cubic CaSiO3 perovskite (Pm-3m) was studied in r2SCAN (remark: has imaginary modes; without LO-TO splitting), where its highest Γ-point phonon frequency equals 739 cm^-1.

Interstitial Li in rutile TiO2 (P42/mnm) (in the growth that favours it most) was studied in r2SCAN with HSE06 band edges (remark: further charges may be stable), where its defect formation enthalpy with the Fermi energy at midgap equals -0.68 eV.

The (103) surface of beta-CdP2 (P43212) (ending in P over Cd) was studied in r2SCAN, where its out-of-plane displacement of outer phosphorus atoms (positive away from the slab centre) equals 0.27 Å.

dolerophanite (copper oxysulfate) was studied in r2SCAN+D4, where its calculated minimum direct energy gap equals 1.12 eV.

Within r2SCAN, Y4Ni2Zn3 (P2/m) is found to have a theoretical density of 6.01 g/cm3, an E_hull (compound itself excluded from the hull) of 28 meV per atom, a cohesion energy of 3.74 eV atom⁻¹ and a D(EF) of 0.63 per eV per atom.

Au2LaCsSb2 (P63/mmc, #194) was studied in r2SCAN, where its theoretical density equals 7.83 g/cm3, its E_hull (compound itself excluded from the hull) equals -21 meV per atom, its cohesion energy equals 3.64 eV atom⁻¹ and its D(EF) equals 0.16 per eV per atom.

Within r2SCAN, Ta4WIr5 (P4/mmm) is found to have a DOS at EF of 0.67 per eV per atom.

Within r2SCAN with HSE06 band edges, v_Si in SnPt2Ti2Si (Pm, #6) (Wyck. 1a, frac. coords. 0.25 0 0.24) (remark: further charges may be stable) is found to have a spectral width of the emission at T = 300 K (e⁻ capture, initial q = 0) of 0.18 eV.

Within r2SCAN+U, CrTiWO6 (P42nm) is found to have a magnetization of 0.49 T.

B4C (Cm) was studied in SCAN (remark: in the model cell's axes, which needn't be the real crystal's), where its elastic tensor component C11 equals 532 GPa, its elastic tensor component C12 equals 98.7 GPa, its elastic tensor component C13 equals 93.1 GPa, its elastic tensor component C33 equals 585 GPa, its elastic tensor component C44 equals 220 GPa and its elastic tensor component C66 equals 200 GPa.

Al2SrSiO3N2 (P212121, #19) was studied in r2SCAN, where its mean atomic volume equals 12.5 Å3/atom.

orthorhombic magnesium silicon nitride (Pna21, #33) (+1.6% biaxial strain parallel to (001)) was studied in r2SCAN, where its length of lattice vector a equals 5.356 Å, its cell parameter along the b axis equals 6.557 Å, its unit-cell edge length c equals 4.939 Å, its theoretical density equals 3.079 g/cm3, its mean nearest-neighbour (NN) spacing equals 1.833 Å and its shortest Si–neighbor distance in the first coordination shell equals 1.739 Å. As measured, MgSiN2 (Pna21) has a = 5.271, b = 6.469, c = 4.984 Å (10 K, time-of-flight neutron powder diffraction, on the paper's own axes). As measured, unstrained MgSiN2 (Pna21) has a density of 3.12 g/cm³ (X-ray density, X-ray powder diffraction).

Within r2SCAN, Au3Ag4 (C2/m, #12) is found to have a plasma energy of 7.44 eV, a square root of the mean-square Fermi velocity of 12.3 ×10⁵ m/s, a resistivity–mean free path product (ρλ) of 11.4 ×10⁻¹⁶ Ω m², a min. plasma freq. of 6.88 eV, a largest principal plasma frequency of 7.95 eV and a ρλ product along the best axis of 9.78 ×10⁻¹⁶ Ω m².

MgYSiO4F (C2/c, #15) was studied in a hybrid's calculation of manganese's light (HSE06 ΔSCF on r2SCAN+U's structure, scaled to measurement), where its Mn²⁺ emission energy equals 1.76 eV.

Copper dissolved at low concentration in RuCo3Ta2 (P63/mmc, #194) was studied in r2SCAN, where its enthalpy of solution of Cu equals 0.22 eV, its enthalpy of solution of Cu at saturation equals 0.22 eV, its volume change per Cu solute atom equals -3.0 Å³ and its ΔH_sol(saturation) − ΔH_sol(elemental reference) equals 0.00 eV.

Within r2SCAN+rVV10, In2LaBa2Sb4 (C2/m, #12) is found to have a PDOS(EF) of antimony 5p orbitals per eV per atom of Sb of 0.16.

Within r2SCAN, AgAl4 (Immm) is found to have a ρ × λ (worst axis) of 8.50 ×10⁻¹⁶ Ω m².

Within r2SCAN+rVV10 shifted to the HSE06 gap, Fr2NaScI6 (Fm-3m) is found to have a static refractive index n(0) of 1.96, an ε∞ of 3.86, a refractive index n (λ = 589 nm) of 2.05, an Abbe number of 15, a photon energy hν at the 1 per micron onset of direct absorption of 3.54 eV and a calculated E_onset − Eg of 0.16 eV.

PtCoO2 on AlGaN2(0001) was studied in r2SCAN, where its interface energy equals -2.10 J m⁻².

Within r2SCAN, Al2Cu4Sr3 (C2/m, #12) is found to have a G of 23.3 GPa, an elastic modulus of 59.2 GPa, a Poisson ratio of 0.27, a theoretical density of 4.62 g/cm3, a bulk modulus of 40.2 GPa and a universal anisotropy of 1.4.

BaGa(BO3)F2 (P63/m) was studied in HSE06, where its calculated minimum direct energy gap equals 7.60 eV and its calculated Eg^SOC equals 7.22 eV.

a (001)-oriented YCa3Te4 surface (Cmmm, #65) (sites: 1) was studied in RPA, on RPBE's structures, where its adsorption energy ΔE_ads of H at the random-phase approximation (RPA) level equals -1.36 eV.

BeCu2SiTe4 (I-4, #82) (temperature: 600, bands: hse06, carriers: holes, doping: 19) was studied in AMSET without the carriers' screening of phonons (r2SCAN's bands fitted to HSE06's, with spin-orbit coupling), where its hole mobility at 600 K (AMSET) equals 206 cm²/Vs, its hole drift mobility along the second-best axis at T = 600 K from AMSET equals 198 cm²/Vs, its fraction of hole scattering due to polar phonons in the pure crystal at 600 K equals 87 %, its Fröhlich scattering rate for holes in the pristine material at 600 K equals 17.5 per ps, its AMSET-calculated mobility at 600 K for a hole concentration of 10¹⁹ cm⁻³ equals 108 cm²/Vs and its σ (p = 10¹⁹ cm⁻³, 600 K, AMSET) equals 173 S/cm.

Ti7HfN8 (Fm-3m, #225) (at a temperature of 600 K) was studied in r2SCAN, where its Λ_median of heat-carrying phonons equals 34 nm, its median phonon group velocity (heat-carrying modes) equals 4.4 km s⁻¹ and its median relaxation time of heat-carrying phonons equals 7.2 ps.

C8H14N4S (P-1, #2) was studied in r2SCAN+rVV10, where its per-atom electron population of the occupied C(2p) states equals 2.8, its DOS-weighted average of E − E_VBM over occupied C 2p states equals -5.14 eV, its per-atom electron population of the occupied H(1s) states equals 0.7, its DOS-weighted average of E − E_VBM over occupied H 1s states equals -5.27 eV, its per-atom electron population of the occupied N(2p) states equals 3.3 and its DOS-weighted average of E − E_VBM over occupied N 2p states equals -5.42 eV.

Im-3m W(100) on P-6m2 TaN(10-10) was studied in r2SCAN+rVV10, where its W_sep equals 3.99 J m⁻² and its minimum atom–atom distance between film and substrate equals 2.05 Å.

Ti(0001)/LaScO3(001) was studied in r2SCAN+rVV10 (remark: this method failed a lab check: a work of adhesion's change between two substrates), where its W_sep equals 2.40 J m⁻², its work of adhesion (capped at twice the metal surface energy) equals 2.40 J m⁻² and its wetting angle equals 90.2 deg.

VBiBaO5 (P-1, #2) was studied in r2SCAN, where its magnitude of the Bi quadrupole coupling constant equals 785 MHz, its highest Bi NQR frequency equals 129 MHz, its V-site Vzz equals 2.15 ×10²¹ V/m², its (Vxx − Vyy)/Vzz at the V site equals 0.71, its magnitude of the V quadrupole coupling constant equals 2.71 MHz and its highest V NQR frequency equals 0.549 MHz.

C10H13NO5Rh (P-1, #2) was studied in r2SCAN+rVV10, where its mean atomic volume equals 8.8 Å3/atom.

Within r2SCAN + SOC, C6H12N2O8 (P21/c, #14) is found to have a spin splitting ΔEVB of 0.00 meV, a valence-band spin-splitting constant of 0.00 eV Å, a spin-splitting energy ΔE (CB) of 0.00 meV and a spin-splitting strength α in the conduction band of 0.00 eV Å.

A free-standing 2D crystal of PtSnSe4 (C2/m, #12) (layer count 2) was studied in r2SCAN+rVV10, where its surface electron affinity χ equals 4.93 eV.

N_O in Cu2CaO4 (I41/a, #88) (host decomposition products as atomic reservoirs) was studied in r2SCAN with HSE06 band edges, where its ΔEf(q = +1) with the Fermi energy at the VBM equals 3.08 eV, its ΔEf(q = 0) with the Fermi energy at the VBM equals 3.96 eV and its ΔEf(q = -1) with the Fermi energy at the VBM equals 6.30 eV.